| formula | space group | system | functional | result | experiment |
|---|---|---|---|---|---|
| GeBr5Cl | P1 | - | r²SCAN+rVV10 | net moment 0.00 μB/atom | - |
| RbNi2Si2 | I4/mmm | - | PBEsol | net moment 0.00 μB/atom | - |
| BiTlNa2Se4 | R-3m, No. 166 | - | r²SCAN | energy of formation -0.76 eV/atom | - |
| Na2CuP | Cmcm | - | rev-vdW-DF2 | energy of formation -0.39 eV/atom | - |
| Ti5MoSi4 | P4/m | - | r²SCAN | density 4.99 g/cm³; cohesive energy 5.56 eV/atom; states at Fermi level 0.47 per eV per atom | - |
| MnNiBeO4 | Pnma, No. 62 | - | r²SCAN+U | density 5.07 g/cm³; energy above competing phases 48 meV/atom | - |
| OsTi6As2 | P-62m, No. 189 | - | r²SCAN | largest atomic moment 0.28 μB; magnetisation 0.14 T; size of the spin polarisation at Fermi level 20 %; lead of parallel spins over the best other order 0.6 meV per magnetic atom | - |
| Ga3Dy | Pm-3m, No. 221 | - | r²SCAN | density 8.15 g/cm³; energy above competing phases 34 meV/atom; states at Fermi level 0.40 per eV per atom | - |
| Cs2SnS3 | C2/m | - | HSE06 with spin-orbit coupling | excess of the least direct gap over the band gap by HSE06 with spin-orbit coupling 0.00 eV; narrowing of HSE06's band gap by spin-orbit coupling 0.00 eV | - |
| cubic BAs | F-43m, No. 216 | -1.2% isotropic strain within the (110) plane | AM05 | energy relative to the unstrained cell 4.537 meV/atom; mean in-plane stress, positive in tension -4.465 GPa | - |
| NbSi3C4 | R3m, No. 160 | (11-20) face, thickness t = 6.3 Å | r²SCAN | surface ionization energy 4.64 eV | - |
| Cd3As2 | Cmcm, No. 63 | - | r²SCAN+rVV10 | computed band gap 0.00 eV | Cd3As2 (I41/acd): optical gap 0.08 eV (5 K, infrared reflectivity) |